Cd<sub>4</sub>GeSe<sub>6</sub> [Cc] was studied in r²SCAN+rVV10, where its atomic volume equals 26.4 Å³/atom. As measured, Cd4GeSe6 (Cc) has a volume of 26.27 Å³/atom (293 K, diffraction). Cu2HgSnS4 [Pmn21] (at 300 K) was studied in DFT-r2SCAN, where its a-axis lattice thermal conductivity equals 2.2 W/mK, its κ<sub>L</sub>,b equals 1.7 W/mK and its lattice thermal conductivity along the c axis equals 1.9 W/mK. Within r²SCAN+rVV10, the tetragonal copper indium sulfide (101)/tetragonal silver aluminum sulfide (101) interface, fit 2 is found to have an ideal work of adhesion of 0.63 J/m² and a distance between the closest film and substrate atoms of 2.25 Å. A neutral Fe vacancy (next to 4 Fe, 7 Ni and 1 Pt) in Fe6PtNi5 [Cmmm] (36-atom cell) was studied in DFT-HSE06 (remark: doubtful: the cells may be in different spin or electronic states, so their differences needn't come from the stated change), where its DOS within ~0.4 eV of E<sub>F</sub> equals 0.342 states/eV per atom, its DOS spin polarization near E<sub>F</sub> equals -39.78 %, its net spin magnetization integrated over the cell equals 65.18 μ_B and its max. atomic spin moment m<sub>s</sub> equals 3.437 μ_B. Cu<sub>4</sub>Si<sub>4</sub>Y<sub>2</sub>Zr [Immm] was studied in DFT-r2SCAN, where its unscreened Drude ħω_p equals 3.25 eV, its smallest principal value of unscreened ħω_p equals 2.84 eV, its lowest plasmon energy equals 16.23 eV, its solar absorptivity of the opaque material equals 49 %, its VLT (10 nm film) equals 22 % and its spectral extent of optical hyperbolicity equals 0.00 eV. Pd<sub>7</sub>Rh [Fm-3m] was studied in DFT-r2SCAN, where its atomic volume equals 14.9 Å³/atom. MnPO3F·2H2O [P-1] was studied in r²SCAN+U+rVV10, where its monolayer electron affinity equals 1.30 eV, its vertical distance between the top and bottom atoms of a layer equals 7.42 Å, its center-to-center distance between adjacent layers in the bulk equals 7.62 Å and its shortest interlayer contact equals 1.90 Å. Ca<sub>2</sub>N<sub>2</sub>Sn<sub>3</sub>Sr<sub>5</sub> [Cmmm] was studied in DFT-r2SCAN, where its real part of the dielectric function at 633 nm equals 7.6 and its ε<sub>2</sub> at 633 nm equals 9.2. Br<sub>6</sub>HK<sub>2</sub>Sc [P-1] was studied in r²SCAN+rVV10, where its average K Bader charge equals 0.86 e, its average Sc Bader charge equals 1.92 e, its average H Bader charge equals 0.26 e and its average Br Bader charge equals -0.65 e. Within r²SCAN with spin–orbit coupling, holes in BiF<sub>6</sub>La [Amm2] is found to have a thermopower S with 1e+18 carriers/cm³ at 600 K of 782 μV/K, a thermopower S with 1e+19 carriers/cm³ at 600 K of 583 μV/K, a thermopower S with 1e+20 carriers/cm³ at 600 K of 385 μV/K and a thermopower S with 1e+21 carriers/cm³ at 600 K of 188 μV/K. Al<sub>6</sub>LaPt [P4/mmm] was studied in DFT-r2SCAN, where its main component V<sub>zz</sub> of the EFG tensor at La equals 8.44 ×10²¹ V/m², its La quadrupolar asymmetry parameter η<sub>Q</sub> equals 0.00, its magnitude of the La quadrupole coupling constant equals 42.0 MHz and its highest nuclear quadrupole resonance frequency of lanthanum equals 9.00 MHz. Br<sub>6</sub>HgIn<sub>2</sub>Np [R3] was studied in r²SCAN+rVV10, where its effective hole mass parallel to the ab plane equals 2.0 m_0 and its effective hole mass along the crystallographic c axis equals 0.94 m_0. GeMg<sub>2</sub>O<sub>4</sub> [Fd-3m] (P = 3 GPa) was studied in PET-OMat-S (machine-learned potential) (remark: without LO-TO splitting), where its top zone-centre optical mode equals 732 cm^-1. Measurements on GeMg2O4 (Fd-3m) at ambient pressure find a highest zone-centre phonon of 777 cm⁻¹ (powder, Raman). Within r²SCAN+rVV10, Al<sub>2</sub>GaMoTe<sub>6</sub> [C2/m] is found to have an atomic volume of 30.6 Å³/atom. Al<sub>2</sub>Fe<sub>2</sub>IrMn<sub>2</sub>Pt [P-4m2] was studied in DFT-r2SCAN, where its fractional change in magnetic moment per fractional change in volume equals 0.86 and its bulk modulus under hydrostatic loading equals 160 GPa. CrLi<sub>2</sub>O<sub>3</sub> [C2/m] was studied in DFT-r2SCAN, where its ρ equals 3.84 g/cc, its E<sub>hull</sub> (compound itself excluded from the hull) equals 33 meV per atom and its atomization energy per atom equals 4.77 eV per atom. GePdS [Pca2<sub>1</sub>] was studied in DFT-r2SCAN, where its F<sub>vib</sub>(50 K) equals 39 meV per atom, its F<sub>vib</sub>(100 K) equals 37 meV per atom, its F<sub>vib</sub>(200 K) equals 23 meV per atom, its F<sub>vib</sub>(298 K) equals -1 meV per atom, its F<sub>vib</sub>(600 K) equals -115 meV per atom and its F<sub>vib</sub>(1000 K) equals -327 meV per atom. Within r²SCAN+rVV10, BiFr<sub>2</sub>I<sub>6</sub>In [Fm-3m] is found to have a highest nuclear quadrupole resonance frequency of iodine of 208 MHz. Within DFT-r2SCAN, GaPdPt<sub>2</sub> [Fmmm] is found to have a C<sub>abs</sub>/V of a small sphere in water (400–700 nm) of 13 μm²/μm³ and a C<sub>abs</sub>/V of a small sphere in water (700–1350 nm) of 4.3 μm²/μm³. Within r²SCAN+U, CrP2O7 [P-1] is found to have a compression modulus of 38 GPa. Co2MnFe3(PO4)6 [R3] was studied in r²SCAN+U, where its occupation n_3p per P atom equals 1.0, its occupied P 3p band centre relative to the VBM equals -5.25 eV, its occupation n_2p per O atom equals 5.1 and its occupied O 2p band centre relative to the VBM equals -3.06 eV. Sr2MnWO6 [P21/c] (+0.8% biaxial strain in the (100) plane) was studied in DFT-r2SCAN (remark: not the ground state), where its calculated band gap equals 0.93 eV. Within LDA+U, Cu<sub>2</sub>F<sub>6</sub>Ti [P-31m] is found to have an atomic volume of 11.3 Å³/atom. BaLaO<sub>6</sub>SrTa [Cm] was studied in DFT-PBEsol, where its atomic volume equals 15.4 Å³/atom.